Reported measurements

Gd2O3 (C2/m): Enthalpy of the transition of Gd2O3 from monoclinic B-type (C2/m) to hexagonal A-type (P-3m1), H(A) minus H(B) per mole of Gd2O3, at the transition near 2436 K and ambient pressure; positive means the hexagonal phase lies higher | measured | value 6.28 kJ/mol
TiO2 (I41/amd, powder): Enthalpy of anatase minus that of rutile, per mole of TiO2, by solution calorimetry; positive means the change from anatase to rutile releases heat; uncertainty 0.84 kJ/mol | measured | value 3.26 kJ/mol
TiC (Fm-3m): Regular-solution parameter a0 for O replacing C in rock-salt TiC(1-y)O(y), where the excess Gibbs energy of mixing from TiC and TiO is a0*y*(1-y) per mole of formula (negative means mixing is favoured) | measured | value -98.8 kJ/mol
AlNi3 (Pm-3m, polycrystal, 1505 K): Partial molar enthalpy of mixing of Ni in Al-rich γ'-(Ni,Pt)3Al with 25.2 at.% Pt replacing Ni (26.7 at.% Al) at 1505 K, per mole of Ni, relative to pure solid Ni; negative is exothermic | measured | value -8.1 kJ/mol
WS2 (P63/mmc, powder): Activation energy (a kinetic barrier, not the transition enthalpy) of the irreversible, exothermic conversion of exfoliated-restacked octahedral WS2 (1T', a distorted 1T) to 2H-WS2, which occurs at 207 °C when heated at 5 K/min | measured | value 82.4 kJ/mol
AlNi3 (Pm-3m, polycrystal, 1512 K): Partial molar enthalpy of mixing of Ni in γ'-(Ni,Pt)3Al with 25.1 at.% Pt replacing Ni (23.8 at.% Al) at 1512 K, per mole of Ni, relative to pure solid Ni; positive is endothermic | measured | value 6.4 kJ/mol
InP (F-43m, 773 K): Mixing-enthalpy parameter (the xi function, enthalpy of mixing divided by x(1-x)) of InP(1-x)As(x) solid solutions relative to InP and InAs at 773 K. Positive means endothermic mixing; nearly constant over the whole composition range, as for a regular solution | measured | value 2.2 kJ/mol
ZnO (Fm-3m, rock salt to wurtzite): ZnO(rock salt) -> ZnO(wurtzite), per mole of ZnO, on heating between 300 and 500 K | measured | value -12 kJ/mol
HfO2 (Fm-3m, powder): Enthalpy of the transition of HfO2 from monoclinic (P21/c) to tetragonal (P42/nmc), H(tetragonal) minus H(monoclinic), per mole of HfO2 at the high-temperature transition; positive means the monoclinic phase lies lower, here by 8.4 +/- 0.7 kJ/mol. The difference is between these two phases, not relative to fluorite | measured | value 8.4 kJ/mol
PbI2 (P-3m1, 2H to 12R polytype, 367 K): 2H to 12R first-order transition near 367 K | measured | value 0.28 kJ/mol
C (R-3m, 298.15 K): Gibbs free energy (not enthalpy) of the transition from ordinary graphite to cubic diamond at 298.15 K and ambient pressure, G(diamond) minus G(graphite), per mole of C, +/-0.150; positive means diamond lies higher. The reference is ordinary (normally hexagonal) graphite, not pure rhombohedral graphite | measured | value 3.17 kJ/mol
TiO2 (P42/mnm, powder): Standard enthalpy of hydration of rutile, per mole of H2O: a water molecule from the gas fills one doubly charged oxygen vacancy and leaves two interstitial protons (hydroxide groups); negative = exothermic, uncertainty 16 kJ/mol; in 1 mol% Fe-doped material | measured | value -130 kJ/mol